Calculated properties

crystal & symmetry & system & expt. & theory & result \\
\hline
AgPdSnSe4 & Imma & 119Sn Mössbauer spectrum & - & r2SCAN meta-GGA & Sn isomer shift relative to CaSnO$_3$ or SnO$_2$ 1.61 mm/s; quadrupole splitting (QS) at the Sn site 0.51 mm/s; principal EFG component V$_{zz}$ at the Sn site -6.16 ×10²¹ V/m²; η$_Q$(Sn) 0.07 \\
Ca2Al3Sn & R-3m & - & - & r2SCAN meta-GGA & average volume per atom 22.5 Å3/atom \\
orthorhombic W$_3$In$_2$O$_{12}$ & - & - & - & r2SCAN meta-GGA & ⟨V$_{Bader}$⟩(In) 11.3 Å3; ⟨V$_{Bader}$⟩(W) 12.1 Å3; ⟨V$_{Bader}$⟩(O) 18.7 Å3 \\
monoclinic Pm$_2$NdLi$_3$Te$_6$ & C2/m, #12 & - & - & r2SCAN+rVV10 & n-type DOS effective mass 1.0 m0; conduction-band effective DOS at 300 K 2.6e+19 cm^-3; spacing of the two lowest CBs 0.39 eV; m$_h$* 0.52 m0; hole density-of-states effective mass 0.96 m0; N$_V$ (300 K) 2.3e+19 cm^-3 \\
monoclinic PaLa$_2$K$_2$Se$_6$ & C2/m, #12 & - & - & r2SCAN+rVV10 & Pa atomic magnetic moment μ(Pa) 0.96 μB \\
monoclinic AgMo$_2$O$_{13}$P$_3$ & P2$_1$/c, #14 & - & - & r2SCAN+U & average net Bader charge per Ag atom 0.80 e; average net Bader charge per Mo atom 2.71 e; average net Bader charge per P atom 3.90 e; average net Bader charge per O atom -1.38 e \\
orthorhombic CrGd$_2$SbO$_7$ & Imma, #74 & - & CrGd2SbO7 (alloy, Fd-3m): saturation moment per atom 1.527 μB (1.8 K, magnetisation isotherm) & r2SCAN+U & J$_s$ 0.86 T \\
trigonal Nd$_2$O$_2$CN$_2$ & P-3m1, #164 & - & - & r2SCAN meta-GGA & CBM effective mass 1.00 m0 \\